Task: estimate the r2SCAN meta-GGA result for TaCu (Pmmn).
Answer: ρ × λ (worst axis) 23.2 ×10⁻¹⁶ Ω m²

Task: estimate the r2SCAN meta-GGA result for RaZrN2 (P4/nmm).
Answer: ΔE_hull 0.0 meV/atom, cohesive energy Ec 5.61 eV/atom, density 7.51 g cm⁻³ and formation energy with SOC -1.430 eV/atom

Q: What does r2SCAN meta-GGA give for Gd4Cu2O (I4/mmm)?
A: The mean Bader atomic volume of gadolinium is 20.9 Å³, the mean Bader atomic volume of copper is 29.8 Å³ and the mean Bader atomic volume of oxygen is 12.2 Å³.

Task: estimate the GW (G0W0 from PBE) result for hexagonal dilithium peroxide.
Answer: calculated Eg (direct) 5.323 eV
Measurements on it find an optical gap of 3.0 eV (powder, 295 K, UV/Vis diffuse reflectance).

Q: What does r2SCAN+rVV10 with HSE06 band edges give for Fe_Sc in Sc2CF2 (P-3m1) (remark: further charges may be stable)?
A: The no-phonon line energy for hole trapping by the defect in charge state -1 is 1.12 eV, the reorganization energy for hole capture by the q = -1 defect is 0.54 eV, the mean phonon energy ħω for hole capture at q = -1 is 63 meV, the lower bound to the Huang-Rhys S factor for hole capture at a centre in charge state -1 is 8.6, the classical activation barrier to radiationless hole capture at a centre of charge -1 is 0.15 eV and the vertical emission energy for radiative hole capture by the -1 state is 0.57 eV.

Q: What does r2SCAN meta-GGA give for RuIrGa2 (P4/mmm)?
A: The L* is 69, the a* coordinate in CIELAB color space is 1, the b* is -5 and the C* (CIELAB color) is 5.

Task: estimate the r2SCAN meta-GGA result for Ba3PdAu3 (Imm2).
Answer: average interband ε₂ between 800 and 2500 nm 20

Q: What does WC give for TaRu2Ni3Al4 (P4mm)?
A: The DOS near EF (about ±0.2 eV) is 0.545 states/eV per atom.